Formula	System	Method	Calculated band gap [eV]	experiment
icosahedral boron arsenide (B6As)	under +2.25% shear between [0001] and [11-20]	MS2	2.7	unstrained B6As (R-3m): band gap 3.47 eV (0 K, photoluminescence at 8-294 K)